Crystal; Symmetry; Case; Method; Remark; Result; measured
Cs2LiYBr6; Fm-3m; -; r2SCAN+rVV10; -; magnetization M 0.00 μB/atom; -
ScYS2; P63/mmc; -; isotropic Eliashberg theory in r2SCAN; -; superconducting transition temperature from isotropic Eliashberg theory 1.3 K; -
Cs2GeCl6; Fm-3m; -; PET-MAD-S 1.6+D3(BJ) (machine-learned potential); -; cell volume per atom 29.4 Å3/atom; volume 29.56 Å³/atom (diffraction)
ScHf2Se6; P-31m; -; r2SCAN+rVV10; -; "lowest plasma energy Ep over electric-field directions 2.44 eV; solar absorptance of a flat surface 67 %; LSPR quality factor −ε′/ε″ (λ = 633 nm) 0.00; reflectivity at 633 nm 28 %; T_vis (daylight, 200 nm thick film) 5 %; polarised reflectance contrast ΔR at 633 nm 2 points"; -
Ac3YTe6; R-3c; -; HSE06; -; calculated smallest direct gap 1.65 eV; -
MnTaB3; Cmcm; double counting: fixed, kelvin: 600; PBEsol+DMFT at 600 K with a fixed double counting, paramagnetic; -; "energy gap from paramagnetic DMFT 0.0 eV; long-lived local magnetic moment (DMFT) 1.6 Bohr magnetons; instantaneous local moment from dynamical mean-field theory 2.40 Bohr magnetons"; -
SnCu4Mg; F-43m; neutral H interstitial (H_{i}), 24-atom cell, from the pure elements; LDA; doubtful: it includes the strain energy of another functional's geometry; E_form 0.14 eV; -
NaGeAs; P63mc; -; r2SCAN+rVV10; -; cell volume per atom 23.1 Å3/atom; -
stannous oxide; Pmn21; -2% biaxial strain in the (010) plane; LDA; -; cell volume per atom 17.2 Å3/atom; unstrained SnO (P4/nmm): volume 17.48 Å³/atom (diffraction)
lutetium orthovanadate; P4/nbm; -; r²SCAN; -; enthalpy of formation -3.17 eV per atom; -
platinum; -; +1.5% biaxial strain in the (001) plane; PBEsol; -; "ρ_calc 21.38 g/cc; average nearest-neighbor distance 2.761 Å; shortest Pt–neighbor distance in the first coordination shell 2.761 Å; first-shell Pt bond distance (max.) 2.812 Å; relative change in the (001) interplanar spacing -2.198 %"; unstrained Pt (native platinum, Fm-3m): density 21.5 g/cm³
orthorhombic copper germanium selenide; Imm2; -; r²SCAN; -; "ρ_calc 5.60 g/cc; energy above the convex hull of competing phases 12 meV per atom; cohesive energy Ec 3.50 eV per atom; N(EF) 0.12 per eV per atom"; density 5.57 g/cm³
ZrAlO2N; R3m; -; r²SCAN; -; enthalpy of formation -2.69 eV per atom; -
B32 sodium thallide; -; -; PBEsol; -; enthalpy of formation -0.13 eV per atom; formation enthalpy -0.1951 eV/atom (quoted from Kubaschewski)
strontium aluminate; C2; -; r²SCAN; -; magnetization M 0.00 μB/atom; -
rock salt niobium monocarbide; Fm-3m; -; PBEsol; -; "Hill-averaged shear modulus GH 206.2 GPa; Young's modulus (Voigt–Reuss–Hill average) 509.5 GPa; single-crystal elastic constant C11 680.7 GPa; single-crystal elastic constant C12 141.4 GPa; single-crystal elastic constant C44 172.1 GPa; maximum zone-centre vibrational frequency of the computational cell 593.2 cm^-1"; shear modulus 182 GPa, Young's modulus 580 GPa, C11 620 GPa (rock salt, single crystal), C12 200 GPa (rock salt, single crystal), C44 150 GPa (rock salt, single crystal)
hafnium monosilicide; Cmcm; -; r²SCAN; -; calculated bandgap energy 0.00 eV; -
Bi2Tl; P63/mmc; -; r²SCAN; -; cell volume per atom 35.2 Å3/atom; -
UTaN2; P63/mmc; -; r²SCAN; -; "ρ_calc 15.14 g/cc; energy above the convex hull of competing phases 282 meV per atom; cohesive energy Ec 6.95 eV per atom; N(EF) 0.49 per eV per atom"; -
BiTlO2; P31; -; r²SCAN; -; enthalpy of formation -0.92 eV per atom; -
AuLi3S2; Ibam; -; r2SCAN+rVV10; -; enthalpy of formation -1.16 eV per atom; -
GaHTe; Cmc21; -; r2SCAN+D4; -; calculated smallest direct gap 2.83 eV; -
hexagonal lanthanum oxysulfide; P-3m1; -; vdW-DF-cx; -; enthalpy of formation -3.40 eV per atom; formation enthalpy -1724 kJ/mol, or -3.573 eV/atom (powder, average of compiled experimental values)
Al2Ti; Cmcm; -; PBEsol; -; Debye temperature from elastic constants 563.2 K; -
AgTaO3; R-3; -; r²SCAN; -; magnetization M 0.00 μB/atom; -
magnesium cyanamide; R-3m; +2.4% biaxial strain in the (0001) plane; BLYP; -; me* 0.92 m0; -
Bi2Mn2Ba; I4/mmm; -; r²SCAN; -; "highest magnetic moment on any atom 4.28 Bohr magnetons; μ0M 0.00 T; ferromagnetic stabilization energy relative to the lowest competing magnetic order -256 meV per magnetic atom"; ordered moment 3.83 μB (ThCr2Si2-type, single crystal, for Mn, 4 K, single-crystal neutron diffraction)
TaSeS3; P-1; -; HSE06; -; calculated smallest direct gap 1.29 eV; -
bcc vanadium; -; at 8 GPa; PBEsol; -; "a-axis length 2.922 Å; ρ_calc 6.782 g/cc; average nearest-neighbor distance 2.530 Å; shortest V–neighbor distance in the first coordination shell 2.530 Å; first-shell V bond distance (max.) 2.530 Å; relative change in volume ΔV/V0 -3.741 %"; V (bcc, Im-3m) at ambient pressure: a = 3.039 Å (298 K), density 6.1 g/cm³
PtMo2Ta; P42/mmc; -; PBEsol; -; "electronic density of states near the Fermi level (within about 0.2 eV) 1.128 states/eV per atom; Hill-averaged shear modulus GH 98.17 GPa; Young's modulus (Voigt–Reuss–Hill average) 262.8 GPa; single-crystal elastic constant C11 519.4 GPa; single-crystal elastic constant C12 161.5 GPa; single-crystal elastic constant C13 149.9 GPa"; -
In2RbSbO6; C2/m; -; r²SCAN; -; compression modulus 53 GPa; -
CdZnTe2; R3m; -; PBEsol; -; calculated bandgap energy 0.74 eV; -